First-principles data

CrV(P2O7)2 in P1 by r2SCAN+U shifted to the HSE06 gap → n(589 nm) at 51° from c 2.30, RI at 589 nm (vibration direction 33° from a) 2.37, n(589 nm) at 40° from c 2.68
In2GeSe in I-42d, Sn-on-In substitution by r2SCAN+rVV10 with HSE06 band edges → (+/0) thermodynamic transition level above the valence band edge 0.48 eV, (+/0) thermodynamic transition level below the conduction band edge 0.00 eV
RhTa2Zr2 in I4/mmm by r2SCAN → imaginary part of the interband dielectric function at 0.5 eV 83, imaginary part of the interband dielectric function at 0.75 eV 74, imaginary part of the interband dielectric function at 1 eV 55, imaginary part of the interband dielectric function at 1.25 eV 38, imaginary part of the interband dielectric function at 1.5 eV 30, imaginary part of the interband dielectric function at 2 eV 22
Mn2Pb2O5 in Pnma by r2SCAN+U → net spin moment 0.0 μB/atom
KNa2O2H in I4mm, N-on-O substitution, position 2a, x/a = 0, y/b = 0, z/c = 0.36 by HSE06 → (0/-) thermodynamic transition level above the valence band edge 1.77 eV, (0/-) thermodynamic transition level below the conduction band edge 2.07 eV
NpUBaS6 in P-31c by r2SCAN+rVV10 → m_e* (DOS) 15 m₀, effective density of states in the conduction band at 300 K 1.5e+21 cm^-3, ΔE to next CB (same spin) 0.07 eV, hole effective mass 23 m₀, hole density-of-states effective mass 13 m₀, N_V (300 K) 1.2e+21 cm^-3
B1 SrS by PBEsol → volume per atom 27 Å^3/atom; vs expt.: volume 27.14 Å³/atom (diffraction)
K2LiMnCl6 in P-3m1 by r2SCAN+U+rVV10 → electronic density of states at the Fermi level N(E_F) 0.24 per eV per atom
Nb5Sb4 in I4/m by r2SCAN → transition temperature T_c calculated with μ* set to 0.10 0.39 K, transition temperature T_c calculated with μ* set to 0.16 0.00 K
NbTiZr in C2/m by r2SCAN → shortest Ti–Nb distance 2.76 Å, shortest Zr–Nb distance 3.00 Å
PbCaNa2O4 in P2/m by r2SCAN → distance to the convex hull 23 meV per atom, cohesive energy per atom 4.20 eV per atom, ρ 5.53 g/cc, formation energy E_f calculated with spin–orbit coupling (SOC) -1.872 eV per atom
W in Pm-3n by r2SCAN → intraband plasma frequency 4.34 eV, rms Fermi velocity ⟨v_F²⟩^(1/2) 6.47 ×10⁵ m/s, ρλ 17.3 ×10⁻¹⁶ Ω m²; vs expt.: W (Im-3m): plasma energy 6.4 eV, product of resistivity and mean free path 10.1 10⁻¹⁶ Ω m² (film, by Fuchs' model, Fuchs-Sondheimer fit of resistivity against thickness)
Pd3RhCa2Sb4 in P-4m2 by r2SCAN → electronic density of states N(E_F) with SO coupling 0.54 per eV per atom
MgZnTe2 in Pmn21, holes by r2SCAN+SOC → maximum PF/τ at 300 K 6.7 ×10¹⁰ W/(m K² s), maximum PF/τ at 600 K 19 ×10¹⁰ W/(m K² s), maximum PF/τ at 900 K 32 ×10¹⁰ W/(m K² s)
tetragonal ZnGeAs2(110) with a tetragonal AgInS2(110) overlayer by r2SCAN+rVV10 (remark: not checked against measurements) → barrier height for holes going from the film to the substrate -0.75 eV, barrier height for electrons going from the substrate to the film -0.56 eV
AlPd2Pt in Fmmm by PBEsol → DOS within ~0.4 eV of E_F 0.583 states/eV per atom, Hill shear modulus 49.50 GPa, Young's modulus E in the Hill approximation 137.4 GPa, ν_VRH 0.388, longitudinal wave speed c_L in a polycrystal 4.636 km/s, aggregate shear-wave velocity V_S 1.986 km/s
ZnCuAgGeTe4 in I-4 by r2SCAN → ρ 5.90 g/cc, decomposition energy ΔE_d (compound minus competing phases) 24 meV per atom, cohesive energy per atom 2.86 eV per atom
chalcopyrite CdSiAs2 by r2SCAN shifted to the HSE06 gap → calculated blueshift of the absorption onset from the bandgap 0.26 eV, energy at which direct absorption first reaches 10 per micrometre 2.48 eV, direct contribution to the absorption coefficient at 589 nm 3.7 per μm, η_max of an ideal 0.5 μm thick solar cell (direct transitions only) 25.8 %
ThCu2Ba2S5 in C2/m, hole carriers by r2SCAN+SOC (remark: The undoped crystal's own electrons and holes change the coefficient by 10 μV/K or more up to 10¹⁸ per cm³ at 900 K, and the second set's often at heavier doping and lower temperature too. Those values hang on the gap, and on giving electrons and holes the same relaxation time. r2SCAN usually makes a gap too narrow) → Seebeck coefficient at 300 K and a carrier concentration of 1e+18 cm⁻³ 569 uV/K, Seebeck coefficient at 300 K and a carrier concentration of 1e+19 cm⁻³ 374 uV/K, Seebeck coefficient at 300 K and a carrier concentration of 1e+20 cm⁻³ 197 uV/K, Seebeck coefficient at 300 K and a carrier concentration of 1e+21 cm⁻³ 81 uV/K
Th2Cr2LaN6(1 0 0) slab in I4/mmm by PBEsol → E_vac − E_F 3.2 eV
V2Ca2O7 in P-1 by PBEsol → lowest optical phonon frequency at Γ (imaginary shown as negative) 62.73 1/cm, ε_∞ (isotropic average) 4.077, directionally averaged long-wavelength refractive index 2.019
GaTi2Sb3 in P-4m2 by r2SCAN → shear modulus μ 72.7 GPa, elastic modulus (E) 175 GPa, Poisson's ratio 0.20, ρ 7.24 g/cc, bulk modulus 98.1 GPa, elastic anisotropy index Aᵁ 0.15
ZnCo8Sc3 in R3m by r2SCAN → first-neighbor distance r(Co–Co) 2.38 Å, shortest Sc–Co distance 2.73 Å, shortest Co–Zn distance 2.76 Å
SnIn2ZnP4 in I-42m by r2SCAN → ε_elec from r2SCAN 10.15
Ca2GeS4 in Ama2 by HSE06 → calculated minimum vertical gap between the valence and conduction bands 3.62 eV, calculated band gap with SOC 3.62 eV
ZrPd3 in Pm-3m, on the lattice of TiPd3 by r2SCAN → DOS within ~0.2 eV of E_F 0.300 states/eV per atom, Fermi-surface average of v_F 3.127 10⁵ m/s, free-carrier plasma energy averaged over all directions 2.808 eV, product of resistivity and electron mean free path, averaged over directions 37.52 10⁻¹⁶ Ω m²
Sn3Ge2Te6 in R-3m by r2SCAN+rVV10 → PDOS(E_F) of tin 5s orbitals per eV per atom of Sn 0.30, PDOS(E_F) of tin 5p orbitals per eV per atom of Sn 0.11, PDOS(E_F) of germanium 4s orbitals per eV per atom of Ge 0.14, PDOS(E_F) of germanium 4p orbitals per eV per atom of Ge 0.10, PDOS(E_F) of tellurium 5s orbitals per eV per atom of Te 0.011, PDOS(E_F) of tellurium 5p orbitals per eV per atom of Te 0.53
1T-PtS2 by MS2 → formation energy -0.4 eV per atom; vs expt.: formation enthalpy -26 kcal/mol, or -0.376 eV/atom (298 K)
Al2Ge2O7 in C2/c, electron transport by r2SCAN+SOC → Seebeck coefficient at 900 K and a carrier concentration of 1e+18 cm⁻³ -521 uV/K, Seebeck coefficient at 900 K and a carrier concentration of 1e+19 cm⁻³ -325 uV/K, Seebeck coefficient at 900 K and a carrier concentration of 1e+20 cm⁻³ -146 uV/K
C6H4O4N2·H2O in P-1 by DD-RSH-CAM → calculated band gap E_g 6.3 eV
Y3Cu4Si4 in Immm by r2SCAN → second-highest principal plasma energy divided by the highest 0.76, fraction of incident solar radiation absorbed by a flat surface 51 %, plasmonic quality factor −ε_1/ε_2 at 1064 nm 0.00, optical reflectance for 1064 nm light 45 %, reflectivity difference ΔR between polarisations at λ = 1064 nm 4 points
Cr2EuNaO8 in I-4m2 by r2SCAN → m_e* (DOS) 23 m₀, effective density of states in the conduction band at 300 K 2.7e+21 cm^-3, ΔE to next CB (same spin) 1.81 eV, hole effective mass 30 m₀, hole density-of-states effective mass 23 m₀, N_V (300 K) 2.8e+21 cm^-3